Calculated properties

Q: What does r2SCAN give for Ca5VO6 (space group C2/m) (-1% uniaxial strain along [010]) (remark: not the ground state)?
A: The net moment is 0.25 μB per atom.

Task: estimate the r2SCAN result for Ga3ZnSr (space group I4mm).
Answer: states at the Fermi level per eV per atom of its element (Sr 4d) 0.28, states at the Fermi level per eV per atom of its element (Zn 3d) 0.012, states at the Fermi level per eV per atom of its element (Ga 4s) 0.050 and states at the Fermi level per eV per atom of its element (Ga 4p) 0.31

Task: estimate the r2SCAN result for VO(AsO4) (vanadyl arsenate) (space group P21/c).
Answer: volume 12.2 Å³ per atom
As measured, it has a volume of 11.92 Å³/atom (298 K, diffraction).

Task: estimate the r²SCAN+rVV10 shifted to the HSE06 gap result for BS2 (boron disulfide) (space group P21/c).
Answer: onset of direct absorption at 1 per μm 3.41 eV, calculated onset above band gap 0.14 eV, onset of direct absorption at 10 per μm 3.64 eV, direct absorption at 589 nm 0.00 per μm and efficiency of an ideal solar cell 0.5 μm thick by direct absorption 1.6 %

Task: estimate the HSE06 result for Ca2Ge3O8 (space group C2/m).
Answer: calculated band gap 5.06 eV

Q: What does r²SCAN + SOC give for Ag2SrF8 (space group I422)?
A: The undoped Seebeck coefficient (a, 900 K) is 812 μV/K and the undoped Seebeck coefficient (c, 900 K) is -804 μV/K.

Task: estimate the PBEsol result for Al2In6Ba (space group P4/mmm).
Answer: density of states within about 0.4 eV of the Fermi level 0.516 states/eV per atom and highest zone-centre vibration of the computed cell 307.6 cm⁻¹

Q: What does r2SCAN give for Cu2Ni (space group C2/m)?
A: The net moment is 0.00 μB per atom.